CsMnBr3 in P63/mmc by DFT (r2SCAN) → isotropic shear modulus 6.70 GPa, isotropic Young's modulus 17.5 GPa, isotropic Poisson's ratio 0.304, elastic constant C12 9.3 GPa, elastic constant C13 5.2 GPa, elastic constant C33 40.8 GPa; vs experiment: C33 = 39.3 GPa (single crystal, 298 K, ultrasonic phase comparison)
zinc-blende BN by LAK → isotropic shear modulus 407 GPa, isotropic Young's modulus 900 GPa, isotropic Poisson's ratio 0.105, elastic constant C11 825 GPa, elastic constant C12 157 GPa, elastic constant C13 157 GPa; vs experiment: shear modulus = 409 GPa (cubic), Young's modulus = 850 GPa (cubic, polycrystal, bulk, 100 nm indent depth, nanoindentation), Poisson's ratio = 0.12 (cubic, polycrystal, 298 K), C11 = 820 GPa, C12 = 190 GPa (cubic (c-BN))
half-Heusler TiNiSn in F-43m by LAK → isotropic shear modulus 77.0 GPa, isotropic Young's modulus 192 GPa, isotropic Poisson's ratio 0.248, elastic constant C11 231 GPa, elastic constant C12 74.9 GPa, elastic constant C13 74.9 GPa; vs experiment: shear modulus = 67.5 GPa (half-Heusler, isotropic polycrystal, printed as c44, RUS), Young's modulus = 171.6 GPa, Poisson's ratio = 0.271 (half-Heusler, polycrystal, RUS)
PdCrO2 in R-3m by PBE+U → isotropic shear modulus 66.5 GPa, isotropic Young's modulus 176 GPa, isotropic Poisson's ratio 0.325, elastic constant C11 228 GPa, elastic constant C12 93.7 GPa, elastic constant C13 121 GPa
C14 TiCr2 by BLYP → isotropic shear modulus 56.7 GPa, isotropic Young's modulus 154 GPa, isotropic Poisson's ratio 0.359, elastic constant C11 278 GPa, elastic constant C12 134 GPa, elastic constant C13 139 GPa
Bi2ZnB2O7 in Pba2 by BLYP → isotropic shear modulus 43.2 GPa, isotropic Young's modulus 109 GPa, isotropic Poisson's ratio 0.267, elastic constant C11 143 GPa, elastic constant C12 43.2 GPa, elastic constant C13 50.1 GPa
L12-ordered CoPt3 by DFT (r2SCAN) → isotropic shear modulus 96.4 GPa, isotropic Young's modulus 255 GPa, isotropic Poisson's ratio 0.325, elastic constant C11 339 GPa, elastic constant C12 196 GPa, elastic constant C13 196 GPa; vs experiment: C11 = 297 GPa (L12 ordered (Cu3Au type), single crystal, 300 K, inelastic neutron scattering)
rock-salt LiH by PBE0 → isotropic shear modulus 45.0 GPa, isotropic Young's modulus 96.4 GPa, isotropic Poisson's ratio 0.0706, elastic constant C11 87.0 GPa, elastic constant C12 12.6 GPa, elastic constant C13 12.6 GPa; vs experiment: shear modulus = 35 GPa (polycrystal, 298 K, 7Li isotope, ultrasound), Young's modulus = 78.1 GPa (polycrystal, 298 K, 6Li isotope, ultrasound), Poisson's ratio = 0.089 (powder, ultrasonic pulse-echo), C11 = 66.8 GPa (single crystal, 298 K, 7Li isotope, adiabatic), C12 = 14.8 GPa (NaCl type, single crystal, 298 K, 7Li isotope, ultrasonic)
orthorhombic LaGaO3 in Pnma by r²SCAN+D4 → isotropic shear modulus 90.3 GPa, isotropic Young's modulus 233 GPa, isotropic Poisson's ratio 0.289, elastic constant C11 298 GPa, elastic constant C12 109 GPa, elastic constant C13 116 GPa